Calculated properties

We ran PBEsol+DMFT at 600 K with a fixed double counting, paramagnetic on FeB-type titanium monoboride and found that its paramagnet's gap by DMFT is 0.0 eV, its mass enhancement by DMFT is 1.18, its electronic heat capacity coefficient γ by DMFT, per formula unit is 2.7 mJ/(mol K²), its largest instantaneous local moment along one axis by DMFT is 1.58 μB and its paramagnet's largest lasting local moment along one axis by DMFT is 0.11 μB. As measured, it has a band gap of 0 eV (a metal, no gap) and a Sommerfeld coefficient of 2.96 mJ/(mol K²).
When ScHf2Fe4Si4 [C2/m] is calculated with DFT-r2SCAN, the energy above hull is 30 meV/atom, the cohesive energy is 5.52 eV/atom, the states at Fermi level is 0.21 per eV per atom, the unenhanced Sommerfeld coefficient is 5.5 mJ/(mol K²), the density is 7.63 g/cm³ and the formation energy with spin-orbit coupling is -0.603 eV/atom.
When wolframite-type scandium orthoniobate (ScNbO4) [P2/c] is calculated with DFT-r2SCAN, the lowest optical phonon at the zone centre (negative if imaginary) is 140.3 cm⁻¹, the mean linear thermal expansion coefficient at 300 K is 3.918 10⁻⁶/K, the mean Grüneisen parameter at 300 K is 0.784, the heat capacity at constant pressure at 300 K is 112.26 J/(mol K) and the entropy at 298.15 K is 101.34 J/(mol K).
We ran DFT-r2SCAN on ScNi2Ge3 [I4/mmm] and found that its energy above hull is 31 meV/atom, its cohesive energy is 4.66 eV/atom, its states at Fermi level is 0.48 per eV per atom, its unenhanced Sommerfeld coefficient is 6.72 mJ/(mol K²) and its density is 6.80 g/cm³.
We ran DFT-r2SCAN on TiVRu2 [P4/mmm] and found that its energy above hull is 27 meV/atom, its cohesive energy is 6.04 eV/atom, its states at Fermi level is 0.79 per eV per atom, its unenhanced Sommerfeld coefficient is 7.44 mJ/(mol K²) and its density is 8.99 g/cm³.
When CaIrAs [P213] is calculated with DFT-r2SCAN, the energy above hull is 34 meV/atom, the cohesive energy is 4.88 eV/atom, the states at Fermi level is 0.20 per eV per atom, the unenhanced Sommerfeld coefficient is 1.41 mJ/(mol K²), the density is 7.86 g/cm³ and the formation energy with spin-orbit coupling is -0.836 eV/atom.
We ran DFT-r2SCAN on β-TiFeH [Pmma] and found that its energy above hull is 124 meV/atom, its cohesive energy is 4.15 eV/atom, its states at Fermi level is 0.39 per eV per atom, its unenhanced Sommerfeld coefficient is 2.76 mJ/(mol K²) and its density is 5.94 g/cm³.
When Ag2MoO4 [Fd-3m] is calculated with a learned potential, harmonic, at constant volume, on a structure that the potential relaxed and DFT didn't, the harmonic heat capacity at 298 K by a learned potential is 142.1 J/(mol K). As measured, it has a heat capacity of 146.2 J/(mol K) (298.15 K, low-temperature calorimetry).
We ran r2SCAN, quasi-harmonic to first order, at constant pressure, with the electrons' part, if any on Al2W3N6 [P63/mcm] and found that its heat capacity at constant pressure at 300 K by r2SCAN is 184 J/(mol K).
When Ga2AlN3 [Imm2] is calculated with r2SCAN, harmonic, the vibrational entropy at 298 K by r2SCAN is 83.4 J/(mol K), the highest phonon at Γ without the LO shift by r2SCAN is 714 cm⁻¹, the most imaginary phonon (negative, or 0 if there is none) by r2SCAN is 0 cm⁻¹, the lowest optical phonon at Γ (negative if imaginary) by r2SCAN is 180 cm⁻¹, the mean phonon frequency by r2SCAN is 458 cm⁻¹ and the zero-point energy by r2SCAN is 85.2 meV per atom.
We ran r2SCAN+rVV10 on CuGa2AsTe2 [I-4m2] and found that its volume at 300 K is 25.58 Å³/atom, its density at 300 K is 5.77 g/cm³, its static bulk modulus is 63 GPa, its bulk modulus at 0 K is 62 GPa, its bulk modulus at 300 K is 61 GPa and its heat capacity at constant pressure at 300 K is 143.4 J/(mol K).
We ran DFT-r2SCAN on AgAu12Zn3 [P4/mmm] and found that its energy above hull is 19 meV/atom, its cohesive energy is 3.13 eV/atom, its states at Fermi level is 0.30 per eV per atom, its unenhanced Sommerfeld coefficient is 11.2 mJ/(mol K²), its density is 16.43 g/cm³ and its formation energy with spin-orbit coupling is -0.115 eV/atom.
We ran DFT-r2SCAN on HfRh2Pd [P4/mmm] and found that its energy above hull is 41 meV/atom, its cohesive energy is 6.11 eV/atom, its states at Fermi level is 0.84 per eV per atom, its unenhanced Sommerfeld coefficient is 7.92 mJ/(mol K²), its density is 13.37 g/cm³ and its formation energy with spin-orbit coupling is -0.775 eV/atom.
When SnGeSe2 [P21/m] is calculated with r2SCAN+rVV10, the energy above hull is 68 meV/atom, the cohesive energy is 3.52 eV/atom, the states at Fermi level is 0.002 per eV per atom, the unenhanced Sommerfeld coefficient is 0.020 mJ/(mol K²), the density is 5.86 g/cm³ and the formation energy with spin-orbit coupling is -0.286 eV/atom.
When YPd2In [Fm-3m] is calculated with DFT-r2SCAN, the energy above hull is 10 meV/atom, the cohesive energy is 4.55 eV/atom, the states at Fermi level is 0.48 per eV per atom, the unenhanced Sommerfeld coefficient is 4.52 mJ/(mol K²) and the density is 8.99 g/cm³.
When Sc12Co5Ga [Immm] is calculated with DFT-r2SCAN, the energy above hull is 20 meV/atom, the cohesive energy is 4.40 eV/atom, the states at Fermi level is 0.56 per eV per atom, the unenhanced Sommerfeld coefficient is 23.6 mJ/(mol K²) and the density is 4.38 g/cm³.
When LaNi2Ga2 [P4/nmm] is calculated with DFT-r2SCAN, the energy above hull is 9 meV/atom, the cohesive energy is 4.35 eV/atom, the states at Fermi level is 0.69 per eV per atom, the unenhanced Sommerfeld coefficient is 8.10 mJ/(mol K²) and the density is 7.58 g/cm³.
When Sr3Ga2O6 [I4/mmm] is calculated with r2SCAN, harmonic, at constant volume, the harmonic heat capacity at 298 K by r2SCAN is 228 J/(mol K).
We ran PBEsol+DMFT on Mn2Ta2CSi2 [I4/mmm] and found that its electronic heat capacity coefficient γ is 30.975 mJ/(mol K²).
When ZrTi2Ge [Cmcm] is calculated with r2SCAN, harmonic, the ratio of the lowest phonon gap's upper edge to its lower (1 if there is no gap) by r2SCAN is 1, the zero-point energy by r2SCAN is 35.1 meV per atom and the vibrational entropy at 298 K by r2SCAN is 116.8 J/(mol K).
We ran DFT-r2SCAN on YPd3Ga2 [P6/mmm] and found that its energy above hull is 49 meV/atom, its cohesive energy is 4.49 eV/atom, its states at Fermi level is 0.53 per eV per atom, its unenhanced Sommerfeld coefficient is 7.44 mJ/(mol K²) and its density is 8.67 g/cm³.
When MnCoGe [P-62m] is calculated with DFT-r2SCAN, the energy above hull is 0.0 meV/atom, the cohesive energy is 4.18 eV/atom, the states at Fermi level is 0.27 per eV per atom, the unenhanced Sommerfeld coefficient is 1.89 mJ/(mol K²) and the density is 7.86 g/cm³.
When Ca3Ag8Zn [R3m] is calculated with DFT-r2SCAN, the energy above hull is 66 meV/atom, the cohesive energy is 2.73 eV/atom, the states at Fermi level is 0.45 per eV per atom, the unenhanced Sommerfeld coefficient is 12.6 mJ/(mol K²) and the density is 6.92 g/cm³.
We ran DFT-r2SCAN on a-Co83Zr17 (remark: a learned potential made the glass) and found that its vibrational entropy at 300 K is 3.76 k_B per atom and its zero-point energy is 33.9 meV/atom.
We ran PET-OMAD-S (machine-learned potential) on Cd3SnSe4 [Pm-3m] and found that its mean linear thermal expansion coefficient at 300 K is 17.27 10⁻⁶/K, its mean Grüneisen parameter at 300 K is 1.864, its heat capacity at constant pressure at 300 K is 201.20 J/(mol K) and its entropy at 298.15 K is 363.60 J/(mol K).
We ran DFT-r2SCAN on ordered Mg0.75Hg0.25S [P-43m] and found that its lowest optical phonon at the zone centre (negative if imaginary) is 56.12 cm⁻¹, its mean linear thermal expansion coefficient at 300 K is 4.748 10⁻⁶/K, its mean Grüneisen parameter at 300 K is 0.544, its heat capacity at constant pressure at 300 K is 44.56 J/(mol K) and its entropy at 298.15 K is 59.06 J/(mol K).
We ran DFT-r2SCAN on KAg2 [P63/mmc] and found that its energy above hull is 14 meV/atom, its cohesive energy is 2.18 eV/atom, its states at Fermi level is 0.25 per eV per atom, its unenhanced Sommerfeld coefficient is 1.77 mJ/(mol K²) and its density is 5.86 g/cm³.
When YCo4B [P6/mmm] is calculated with DFT-r2SCAN, the vibrational entropy (50 K) is 9.0 J/(mol K), the vibrational entropy (100 K) is 42.0 J/(mol K), the vibrational entropy (200 K) is 108.0 J/(mol K), the vibrational entropy (298 K) is 157.2 J/(mol K), the vibrational entropy (600 K) is 254.4 J/(mol K) and the vibrational entropy (1000 K) is 329.4 J/(mol K).
We ran PBEsol+DMFT on Ni4AgSn2Sb [I4/mmm] (on the lattice of Ni4InSn2Sb) and found that its electronic heat capacity coefficient γ is 15.088 mJ/(mol K²).
We ran DFT-r2SCAN on Sc8Fe2Au [C2/m] and found that its energy above hull is 162 meV/atom, its cohesive energy is 4.17 eV/atom, its states at Fermi level is 0.68 per eV per atom, its unenhanced Sommerfeld coefficient is 17.7 mJ/(mol K²), its density is 4.80 g/cm³ and its formation energy with spin-orbit coupling is -0.088 eV/atom.
We ran PBEsol+DMFT on TiAgZn [P-6m2] and found that its electronic heat capacity coefficient γ is 6.465 mJ/(mol K²).
When Sr2IrB10 [Pbam] is calculated with DFT-r2SCAN, the energy above hull is 91 meV/atom, the cohesive energy is 6.06 eV/atom, the states at Fermi level is 0.19 per eV per atom, the unenhanced Sommerfeld coefficient is 5.9 mJ/(mol K²), the density is 5.53 g/cm³ and the formation energy with spin-orbit coupling is -0.475 eV/atom.